First-principles data

crystal & space group & case & measured & functional & remark & electronic heat capacity coefficient γ [mJ/(mol K²)] \\
\hline
CoB & Cmcm & - & CoB (Pnma): Sommerfeld coefficient = 0.66 mJ/(mol K²) & PBEsol+DMFT & - & 1.966 \\
Pt₃Ni₂Au & P4/mmm, tetragonal & (110) face, film thickness 3.9 Å & - & PBEsol+DMFT & - & 56.550 \\
ScPtRhZn & I4̄m2, tetragonal & - & - & PBEsol+DMFT & - & 4.892 \\
Hg2RhAl3 & R-3m & at 10 GPa & - & PBEsol+DMFT & - & 3.084 \\
TiAl2 & Cmmm & +6.75% shear strain between [001] and [010] & - & PBEsol+DMFT & - & 3.243 \\
SrNbB₄ & Cmmm, orthorhombic & - & - & PBEsol+DMFT & - & 4.638 \\
GdCoGe3 & Fmm2 & - & - & PBEsol+DMFT & - & 4.100 \\
Ti2TaAl3 & P2/m & - & - & PBEsol+DMFT & - & 10.842 \\
InGa₃TiSb₅ & R3m, rhombohedral & - & - & PBEsol+DMFT & - & 36.69 \\
Nb4NiPdS8 & P-1 & - & - & PBEsol+DMFT & - & 29.83 \\
Ni2W2S3Se5 & P3m1 & on the lattice of Sn2W2S3Se5 & - & PBEsol+DMFT & - & 11.05 \\
Fe₃CoSn₄ & Im3̄m, cubic & - & - & PBEsol+DMFT & not the ground state & 70.304 \\
CuMoSe₄ & P1̄, triclinic & - & - & PBEsol+DMFT & - & 6.714 \\
YRuPO & P4/nmm, tetragonal & (001) in-plane biaxial strain of +1% & - & PBEsol+DMFT & - & 3.924 \\
LaRu₂Si₂N & I4/mmm, tetragonal & - & - & PBEsol+DMFT & - & 3.678 \\
IrRh₂ & I4₁/amd, tetragonal & (001) face, film thickness 5.7 Å & - & PBEsol+DMFT & - & 10.854 \\
Sc₄Fe₃Ru & Im3̄m, cubic & - & - & PBEsol+DMFT & - & 53.240 \\
CaFe₂SiP & - & (100)-oriented film, with a thickness of about 8 Å & - & PBEsol+DMFT & - & 46.715 \\
CrCo₇ & P4/mmm, tetragonal & (001) in-plane biaxial strain of -1.5% & - & PBEsol+DMFT & - & 71.152 \\
Fe₃InAl₂ & P4/mmm, tetragonal & - & - & PBEsol+DMFT & - & 84.96 \\
V₈CrFe₃ & C2/m, monoclinic & - & - & PBEsol+DMFT & - & 41.10 \\
Ti₂TaCu₆ & P6/mmm, hexagonal & P = 4.5 GPa & - & PBEsol+DMFT & - & 10.332 \\
LaCrO₄ & I4₁/a, tetragonal & - & - & PBEsol+DMFT & - & 35.472 \\
Pd₂NiSb₆ & P3̄1m, trigonal & - & - & PBEsol+DMFT & - & 8.586 \\
V2MoO6 & P-31m & - & - & PBEsol+DMFT & - & 79.506 \\
NbFeBC & P4/nmm, tetragonal & lattice parameters set to HfFeBC values & - & PBEsol+DMFT & - & 23.948 \\
Fe₂PdAl₂B₂ & Cmmm, orthorhombic & (100) face, film thickness 5.8 Å & - & PBEsol+DMFT & - & 40.971 \\
Rh4Pt6Ni2CuAu3 & P1 & - & - & PBEsol+DMFT & - & 75.17 \\
FeNiZn₄CdAg & Pmm2, orthorhombic & superlattice, 2/2 stacking & - & PBEsol+DMFT & - & 59.152 \\
Cr2AlC & C2/m & - & Cr2AlC (P63/mmc): Sommerfeld coefficient = 17.16 mJ/(mol K²) (on a polycrystal) & PBEsol+DMFT & - & 21.992 \\
Zr2TiVS8 & P-3m1 & at 4 GPa & - & PBEsol+DMFT & - & 34.46 \\
MgZrRu4 & F-43m & - & - & PBEsol+DMFT & - & 20.826 \\